Simulation summary

Formula, Symmetry, Theory, Result, expt.
La2Pd3Zn4Sn, P-4m2, DFT (r2SCAN), G 19.0 GPa; E 53.4 GPa; lateral contraction ratio ν 0.40; ρ_calc 8.07 g/cm³; K 91.9 GPa; universal anisotropy factor AU 1.4, -
Y5Sc5Sn6, Amm2, DFT (r2SCAN), G 52.1 GPa; E 126 GPa; lateral contraction ratio ν 0.21; ρ_calc 5.55 g/cm³; K 70.8 GPa; universal anisotropy factor AU 0.09, -
Nd2Te3, Pnma, r²SCAN+rVV10, G 28.8 GPa; E 73.6 GPa; lateral contraction ratio ν 0.28; ρ_calc 6.86 g/cm³; K 54.6 GPa; universal anisotropy factor AU 0.17, "density = 7 g/cm³ (orthorhombic, 298 K)"
Y2AgO2, I4/mmm, DFT (r2SCAN), G 36.6 GPa; E 95.8 GPa; lateral contraction ratio ν 0.31; ρ_calc 5.80 g/cm³; K 82.1 GPa; universal anisotropy factor AU 1.9, -
olivine-type Mn2SiS4, -, DFT (r2SCAN), G 31.3 GPa; E 80.3 GPa; lateral contraction ratio ν 0.28; ρ_calc 3.21 g/cm³; K 60.5 GPa; universal anisotropy factor AU 0.27, "Mn2SiS4 (phase not stated): density = 3.157 g/cm³ (single crystal, orthorhombic, X-ray density)"
MgIr4Ge6, I-42m, DFT (r2SCAN), G 77.5 GPa; E 201 GPa; lateral contraction ratio ν 0.30; ρ_calc 10.7 g/cm³; K 166 GPa; universal anisotropy factor AU 0.43, -
Hf2GeN, P63/mmc, DFT (r2SCAN), G 89 GPa; E 229 GPa, -
Co3Rh2Pd4, C2/m, DFT (r2SCAN), G 67 GPa; E 179 GPa, -
La3Au4Zn4, Immm, DFT (r2SCAN), G 16.0 GPa; E 45.1 GPa; lateral contraction ratio ν 0.41; ρ_calc 10.2 g/cm³; K 81.2 GPa; universal anisotropy factor AU 5.3, -
beta-MgSO4, -, DFT (r2SCAN), G 49.5 GPa; E 122 GPa; lateral contraction ratio ν 0.23; ρ_calc 2.93 g/cm³; K 73.3 GPa; universal anisotropy factor AU 0.27, MgSO4 (Cmcm): bulk modulus = 64.11 GPa (neutron powder diffraction to 6.4 GPa at room temperature); MgSO4 (orthorhombic): density = 2.908 g/cm³ (calculated from X-ray cell)
Fe8RhS8, Fmmm, DFT (r2SCAN), G 36.1 GPa; E 94.1 GPa; lateral contraction ratio ν 0.30; ρ_calc 4.77 g/cm³; K 79.6 GPa; universal anisotropy factor AU 0.33, -
Sc3Hf3Os4Ir2, P4/mmm, DFT (r2SCAN), G 109 GPa; E 279 GPa, -
TiTa2N3, P63/mmc, DFT (r2SCAN), G 210 GPa; E 520 GPa, -
CoAsTe, Pmn21, DFT (r2SCAN), G 83.0 GPa; E 200 GPa; lateral contraction ratio ν 0.21; ρ_calc 7.85 g/cm³; K 114 GPa; universal anisotropy factor AU 0.42, -
SrAl2O4, C2, DFT (r2SCAN), G 46.6 GPa; E 118 GPa; lateral contraction ratio ν 0.27; ρ_calc 3.54 g/cm³; K 83.8 GPa; universal anisotropy factor AU 0.38, -
TiMnAs2, P-3m1, DFT (r2SCAN), G 62.8 GPa; E 153 GPa; lateral contraction ratio ν 0.22; ρ_calc 6.02 g/cm³; K 89.8 GPa; universal anisotropy factor AU 0.40, -
Li2BeSiS4, P-42c, DFT (r2SCAN), G 28 GPa; E 73 GPa, -
BaSrAg2Te2F2, P4mm, DFT (r2SCAN), G 20.0 GPa; E 52.8 GPa; lateral contraction ratio ν 0.32; ρ_calc 6.37 g/cm³; K 47.6 GPa; universal anisotropy factor AU 0.61, -
BaMoON2, C2221, DFT (r2SCAN), G 64.4 GPa; E 163 GPa; lateral contraction ratio ν 0.27; ρ_calc 6.41 g/cm³; K 113 GPa; universal anisotropy factor AU 0.34, -
InSn3Te4, P4/mmm, r²SCAN+rVV10, G 24.6 GPa; E 62.8 GPa; lateral contraction ratio ν 0.27; ρ_calc 6.52 g/cm³; K 46.5 GPa; universal anisotropy factor AU 2.8, -
spinel FeV2O4, -, r²SCAN+U+rVV10, G 53 GPa; E 144 GPa, -
Nb2AuB3, Cmcm, DFT (r2SCAN), G 128 GPa; E 326 GPa, -
KNaBe2F6, C2/c, DFT (r2SCAN), G 24.5 GPa; E 62.1 GPa; lateral contraction ratio ν 0.27; ρ_calc 2.64 g/cm³; K 44.6 GPa; universal anisotropy factor AU 0.67, -
BaSrCuGeSi2, Fmmm, DFT (r2SCAN), G 45.9 GPa; E 110 GPa; lateral contraction ratio ν 0.20; ρ_calc 4.72 g/cm³; K 59.3 GPa; universal anisotropy factor AU 0.30, -
BaTh2N3F, Pnma, r²SCAN+rVV10, G 29 GPa; E 77 GPa, -
CoTe2, Pa-3, DFT (r2SCAN), G 49.7 GPa; E 121 GPa; lateral contraction ratio ν 0.22; ρ_calc 8.05 g/cm³; K 71.2 GPa; universal anisotropy factor AU 0.00, "CoTe2 (marcasite, Pnnm): density = 8 g/cm³ (from X-ray cell)"
Li2CdCl4, Fd-3m, r²SCAN+rVV10, G 10 GPa; E 27 GPa, -
Ni5PdAl6, Cmmm, DFT (r2SCAN), G 77.2 GPa; E 202 GPa; lateral contraction ratio ν 0.31; ρ_calc 6.38 g/cm³; K 175 GPa; universal anisotropy factor AU 1.9, -
Sr2BiInO6, P21/c, DFT (r2SCAN), G 64.9 GPa; E 168 GPa; lateral contraction ratio ν 0.29; ρ_calc 6.95 g/cm³; K 134 GPa; universal anisotropy factor AU 0.05, -
Er3AsS2, P-3m1, DFT (r2SCAN), G 60 GPa; E 150 GPa, -
NiTaO4, P2/c, r²SCAN+U, G 81.5 GPa; E 214 GPa; lateral contraction ratio ν 0.31; ρ_calc 8.10 g/cm³; K 187 GPa; universal anisotropy factor AU 0.37, -
UCoAl, P-62m, DFT (r2SCAN), G 50 GPa, -